Task: estimate the DFT (r2SCAN) result for tripotassium hydrogen diselenate (K3HSe2O8) [C2/c].
Answer: calculated VBM–CBM gap 4.7 eV

Task: estimate the r²SCAN+rVV10 result for Zn2MnTe3 [Cc].
Answer: energy above the ground-state hull 17 meV/atom, cohesive energy per atom 2.92 eV atom⁻¹, ρ_calc 5.42 g/cm^3 and ΔEf with SOC -0.519 eV atom⁻¹

Q: What does DFT (r2SCAN) give for Nb6VAl [Cmmm]?
A: The electric field gradient (EFG) Vzz at vanadium nuclei is 3.25 ×10²¹ V/m², the EFG asymmetry parameter η at the V site is 0.30, the magnitude of e²qQ/h at the V site is 4.09 MHz, the highest zero-field quadrupole resonance frequency of the V nuclei is 0.868 MHz, the electric field gradient (EFG) Vzz at aluminum nuclei is -1.00 ×10²¹ V/m² and the EFG asymmetry parameter η at the Al site is 0.10.

Task: estimate the DFT (r2SCAN) result for Cu2PtSe4 [Imma].
Answer: copper 3d occupation number per atom 9.6, occupied Cu 3d band center relative to the Fermi level -2.77 eV, platinum 5d occupation number per atom 8.4, occupied Pt 5d band center relative to the Fermi level -4.18 eV, selenium 4p occupation number per atom 4.5 and occupied Se 4p band center relative to the Fermi level -3.53 eV

Task: estimate the DFT (r2SCAN) result for Rb2HfGe3O9 [P63/m].
Answer: ΔE(VB1–VB2) 0.00 eV

Q: What does r²SCAN + spin-orbit coupling give for C12H17PS [P1]?
A: The valence-band spin-splitting energy is 5 meV and the energy separation of the spin-split conduction bands is 0.00 meV.

Q: What does hybrid DFT (HSE06) give for N_i in Te0.3333O0.6667 glass (site-to-site average) (remark: this method failed its lab check; a learned potential made the glass)?
A: The (+1/−1) transition level above the valence band is 1.83 eV, the (+1/−1) transition level below the conduction band is 2.09 eV, the (−1/−3) transition level above the valence band is 1.90 eV, the (−1/−3) transition level below the conduction band is 2.03 eV, the (0/−3) transition level above the valence band is 1.89 eV and the (0/−3) transition level below the conduction band is 2.04 eV.

Task: estimate the DFT (r2SCAN) result for NiIr5Ga6 [P2/m].
Answer: enthalpy of formation -0.4 eV atom⁻¹

Task: estimate the DFT (r2SCAN) result for C10H8F2O2 [P1].
Answer: r2SCAN band gap without spin-orbit coupling 3.75 eV

Task: estimate the DFT (r2SCAN) result for Sc2Zn3Ga3 [Pmmm].
Answer: PDOS(EF) of scandium 3d orbitals per eV per atom of Sc 0.80, PDOS(EF) of zinc 3d orbitals per eV per atom of Zn 0.013, PDOS(EF) of gallium 4s orbitals per eV per atom of Ga 0.019 and PDOS(EF) of gallium 4p orbitals per eV per atom of Ga 0.28

Q: What does hybrid DFT (HSE06) give for AcPuO4(OH)2 [P-1]?
A: The calculated VBM–CBM gap is 3.4 eV.

Task: estimate the DFT (r2SCAN) result for Mg2RhIn2 [I41/amd].
Answer: width of the energy range where the principal components of Re ε differ in sign 0.00 eV and average interband dielectric loss factor ε″ over the 800–2500 nm band 30

Task: estimate the DFT (r2SCAN) result for Ta2Ag3 [I4/mmm].
Answer: enthalpy of formation 0.3 eV atom⁻¹

Q: What does Boltzmann equation in r²SCAN+U give for MnO2 [Fd-3m] (remark: without scattering by spins)?
A: The ratio of maximum to minimum directional lattice thermal conductivity at 300 K from the Boltzmann transport equation with r2SCAN+U is 1.00, the κ_lat along the lowest-conductivity axis (T = 300 K, BTE, r²SCAN+U) is 49.58 W/(m K) and the mean phonon thermal conductivity κph at 300 K calculated using r2SCAN with a Hubbard U correction is 49.58 W/(m K).
As measured, MnO2 (α, I4/m) has a thermal conductivity of 0.65 W/(m K) (300 K, n-type, hydrothermally synthesized sample).

Task: estimate the DFT (r2SCAN) result for Pd2Cu7 [P-31m].
Answer: bulk modulus B 168 GPa

Q: What does r²SCAN+U give for Mg6MnVO8 [P4/mmm]?
A: The single-crystal elastic constant C11 is 313 GPa, the single-crystal elastic constant C12 is 95.2 GPa, the single-crystal elastic constant C13 is 96.1 GPa, the single-crystal elastic constant C33 is 311 GPa, the single-crystal elastic constant C44 is 125 GPa and the single-crystal elastic constant C66 is 129 GPa.

Q: What does DFT (r2SCAN) give for La2Au3Sn [Pmm2]?
A: The average volume of lanthanum atoms by Bader partitioning is 22.1 Å3, the average volume of gold atoms by Bader partitioning is 26.6 Å3 and the average volume of tin atoms by Bader partitioning is 27.1 Å3.

Task: estimate the r²SCAN+D3(BJ)-ATM result for MgHg2ZnTe4 [R3m].
Answer: enthalpy of formation -0.5 eV atom⁻¹

Q: What does DFT-PBEsol give for B2 PdBe?
A: The volume is 11 Å³/atom.
Experiment gives it a volume of 11.13 Å³/atom (diffraction).

Q: What does r²SCAN+rVV10 give for BaAuSe3 [P21/m]?
A: The ratio of absorption cross-section to particle volume for a small sphere suspended in water at wavelengths of 400 to 700 nm is 17 μm²/μm³ and the ratio of absorption cross-section to particle volume for a small sphere suspended in water at wavelengths of 700 to 1350 nm is 7.3 μm²/μm³.

Task: estimate the DFT (r2SCAN) result for CaAu4Zn2 [I4/mmm].
Answer: ε2 at 3 eV excluding the intraband (Drude) term 6.5 and ε2 at 5 eV excluding the intraband (Drude) term 5.0

Task: estimate the r²SCAN with HSE06 band edges result for Ca_Al in Ca3Al2As4 [C2/c].
Answer: (0/−1) acceptor level above the valence band 0.01 eV and (0/−1) acceptor level below the conduction band 1.72 eV

Task: estimate the DFT-PBE result for α-V2O5 [Pmmn].
Answer: enthalpy of formation -2.3 eV atom⁻¹
In experiments on V2O5 (Pmmn), the formation enthalpy is -1551 kJ/mol (orthorhombic, 298 K).

Task: estimate the DFT (r2SCAN) result for Y4Ru3Pt [Pmmm].
Answer: D(EF) with spin-orbit interaction 0.46 per eV per atom and cohesive energy per atom with spin-orbit coupling (SOC) 5.53 eV atom⁻¹

Q: What does DFT (r2SCAN) give for K2AmF7 [C2/c]?
A: The magnetic moment on the americium atom is 3.70 μB.

Q: What does DFT (r2SCAN) give for La5Ni2Al3 [Cmcm]?
A: The ρ_calc is 5.80 g/cm^3, the energy relative to competing phases is 3 meV/atom, the cohesive energy per atom is 4.39 eV atom⁻¹ and the N(EF) is 0.84 per eV per atom.

Q: What does DFT (r2SCAN) give for rhodium trifluoride (RhF3) [R-3c]?
A: The B/G ratio is 1.71, the longitudinal sound velocity is 4.62 km s⁻¹, the transverse wave speed cT is 2.65 km s⁻¹, the mean acoustic wave velocity is 2.94 km s⁻¹, the T_Debye is 385 K and the lower limit of lattice thermal conductivity is 1.1 W/(m K).

Q: What does DFT (r2SCAN) give for CoSi64 [P-43m]?
A: The spontaneous magnetization is 0.010 T and the spin polarisation at the Fermi level is -58 %.

Task: estimate the revTPSS result for SnGeSe4 [P-42c].
Answer: median photon energy of the optical transitions 4.473 eV

Task: estimate the r²SCAN+rVV10 result for Y6ScSe8 [Fm-3m].
Answer: single-crystal elastic constant C11 189 GPa, single-crystal elastic constant C12 19.9 GPa and single-crystal elastic constant C44 28.2 GPa

Q: What does DFT (r2SCAN) give for Sc5VRu6 [Cmmm]?
A: The real part of the dielectric function at 633 nm is 4.8 and the imaginary part of the dielectric function at 633 nm is 23.

Task: estimate the DFT (r2SCAN) result for CaNiGa4 [Cmcm] (remark: metallic, and in good metals electrons carry most of the heat).
Answer: B/G ratio 1.63, longitudinal sound velocity 4.78 km s⁻¹, transverse wave speed cT 2.78 km s⁻¹, mean acoustic wave velocity 3.08 km s⁻¹, T_Debye 356 K and lower limit of lattice thermal conductivity 0.87 W/(m K)